DFT results

Task: estimate the r2SCAN+rVV10 result for Cd4MnTe5 (space group I-4).
Answer: calculated smallest direct gap 1.50 eV and calculated band gap with SOC 1.28 eV
As measured, Cd4MnTe5 (alloy, F-43m) has a band gap of 1.72 eV (UV-visible-NIR absorption edge).

Task: estimate the DFT-HSE06 result for Cs3TlNi2F9 (space group P-3m1).
Answer: calculated smallest direct gap 1.34 eV and calculated band gap with SOC 1.02 eV

Q: What does DFT-HSE06 give for TlPaOS2 (space group P4/mmm)?
A: The calculated smallest direct gap is 2.35 eV, the calculated band gap with SOC is 1.99 eV and the calculated minimum direct band gap with spin-orbit coupling is 2.07 eV.

Task: estimate the DFT-HSE06 result for C8H13NO7 (space group P-1).
Answer: calculated smallest direct gap 4.45 eV and calculated band gap with SOC 4.34 eV

Task: estimate the DFT-r2SCAN result for Ag2CdSiSeS3 (space group Cm).
Answer: calculated smallest direct gap 1.36 eV

Task: estimate the r2SCAN+U result for FeInHf2O6 (space group P-1).
Answer: calculated smallest direct gap 1.26 eV

Task: estimate the DFT-HSE06 result for YZn3As3 (space group Pnma).
Answer: calculated smallest direct gap 0.66 eV and calculated band gap with SOC 0.48 eV

Task: estimate the DFT-r2SCAN result for Na2CaOsO6 (space group P21/c).
Answer: calculated smallest direct gap 1.45 eV and calculated band gap with SOC 1.27 eV

Task: estimate the DFT-r2SCAN result for RbCu (space group Fm-3m) (treated as non-magnetic).
Answer: calculated smallest direct gap 1.44 eV

Q: What does DFT-HSE06 give for K3WF8 (space group Cmc21)?
A: The calculated smallest direct gap is 2.07 eV.

Q: What does DFT-HSE06 give for K4Ge9O20 (space group I41/a)?
A: The calculated smallest direct gap is 5.19 eV and the calculated band gap with SOC is 5.17 eV.

Q: What does DFT-HSE06 give for Na2TlGdI6 (space group C2)?
A: The calculated smallest direct gap is 3.93 eV and the calculated band gap with SOC is 3.41 eV.

Task: estimate the r2SCAN+rVV10 result for Tl3Ba2NpS6 (space group C2/m).
Answer: calculated smallest direct gap 0.82 eV and calculated band gap with SOC 0.66 eV

Q: What does DFT-HSE06 give for Cs3RbAu2As2 (space group Pm)?
A: The calculated smallest direct gap is 1.47 eV, the calculated band gap with SOC is 1.30 eV and the calculated minimum direct band gap with spin-orbit coupling is 1.41 eV.

Task: estimate the DFT-r2SCAN result for tetragonal BaO2 (space group I4/mmm).
Answer: calculated smallest direct gap 2.69 eV

Q: What does r2SCANh give for half-Heusler TiPtSn?
A: The calculated smallest direct gap is 2.23 eV.

Q: What does DFT-r2SCAN give for Ba2MgF6 (space group P-3m1)?
A: The calculated smallest direct gap is 8.47 eV.

Q: What does DFT-HSE06 give for Sm5Nb2O12 (space group C2/m) (remark: 4f levels left out)?
A: The calculated smallest direct gap is 1.81 eV.

Q: What does r2SCAN+rVV10 give for CdSb2 (space group Pna21)?
A: The calculated smallest direct gap is 0.92 eV and the calculated band gap with SOC is 0.90 eV.

Q: What does DFT-r2SCAN give for Na2LiBO3 (space group C2)?
A: The calculated smallest direct gap is 4.47 eV.

Q: What does DFT-HSE06 give for CuSnF5 (space group C2/c)?
A: The calculated smallest direct gap is 0.95 eV, the calculated band gap with SOC is 0.90 eV and the calculated minimum direct band gap with spin-orbit coupling is 0.94 eV.

Task: estimate the DFT-HSE06 result for Li3Ga6N7 (space group R-3m).
Answer: calculated smallest direct gap 2.41 eV, calculated band gap with SOC 2.40 eV, density ρ 5.33 g/cc and E_compound − E_competing phases 82 meV atom⁻¹

Q: What does r2SCAN+U give for FePaOsO6 (space group C2/c)?
A: The calculated smallest direct gap is 1.69 eV and the calculated band gap with SOC is 0.35 eV.

Task: estimate the r2SCAN+rVV10 result for Ba4As2O (space group I4mm).
Answer: calculated smallest direct gap 0.93 eV